Simulation summary

Task: estimate the r2SCAN result for V<sub>2</sub>MoO<sub>8</sub> (space group Cmm2).
Answer: a-axis length 3.641 Å, lattice parameter b 19.15 Å, lattice parameter c 4.145 Å, volumetric mass density 3.745 g/cm^3, avg. NN distance r<sub>NN</sub> 1.719 Å and shortest Mo–X distance (X in the first shell) 1.691 Å
Experiment gives V2MoO8 (Cmm2) a = 3.62, b = 19.4, c = 4.13 Å (diffraction, on the paper's own axes).

Q: What does PET-OMAD-S (machine-learned potential) give for Zr<sub>2</sub>TiRh<sub>9</sub> (space group P-3m1)?
A: The isotropic shear modulus μ (Hill approximation) is 111.3 GPa, the Hill-averaged Young's modulus is 285.5 GPa, the elastic constant C<sub>11</sub> is 391.1 GPa, the elastic constant C<sub>12</sub> is 144.9 GPa, the elastic constant C<sub>13</sub> is 122.1 GPa and the elastic constant C<sub>33</sub> is 411.1 GPa.